TiH₃ in No. 225 was studied in r2SCAN, where its volume per atom equals 6 Å³/atom.
Ba₂GeSe₂TeS in No. 6 was studied in r2SCAN, where its volume per atom equals 33 Å³/atom.
Within r2SCAN+rVV10, SrThN2 in R-3m is found to have a volume per atom of 18 Å³/atom.
TeI in No. 166 was studied in optB86b-vdW, where its volume per atom equals 36 Å³/atom. When TeI (P-1) is measured, the volume is 38.50 Å³/atom (diffraction).
Within r2SCAN+U, MnLi₂F₆ in No. 136 is found to have a volume per atom of 10 Å³/atom. Experimentally, MnLi2F6 (P-3m1) has a volume of 10.44 Å³/atom (diffraction).
YCu2Ge2 in I4/mmm was studied in r2SCAN+rVV10, where its volume per atom equals 16 Å³/atom.
TiRuAgCu in I-4m2 was studied in RPBE, where its volume per atom equals 15 Å³/atom.
hexagonal La₂O₃ in No. 164 (uniaxial [11-20] strain of +1%) was studied in PET-MAD-S 1.6 (machine-learned potential), where its volume per atom equals 16 Å³/atom. In experiments on unstrained La2O3 (Ia-3), the volume is 18.62 Å³/atom (diffraction).
ZrS in No. 129 was studied in MACE-MPA-0 (machine-learned potential), where its volume per atom equals 18 Å³/atom. When ZrS (P4/nmm) is measured, the volume is 19.88 Å³/atom (diffraction).
Within PBE, A-type Y2O3 in P-3m1 is found to have a volume per atom of 14 Å³/atom. Experimentally, Y2O3 (Ia-3) has a volume of 14.90 Å³/atom (295 K, diffraction).
zinc-blende CdTe in F-43m (at 6 GPa) was studied in Stillinger-Weber (force field), where its volume per atom equals 29 Å³/atom. Experimentally, CdTe (F-43m) at ambient pressure has a volume of 34.01 Å³/atom (diffraction).
AgAl3 in I4/mmm was studied in SevenNet-l3i5 (machine-learned potential), where its volume per atom equals 17 Å³/atom.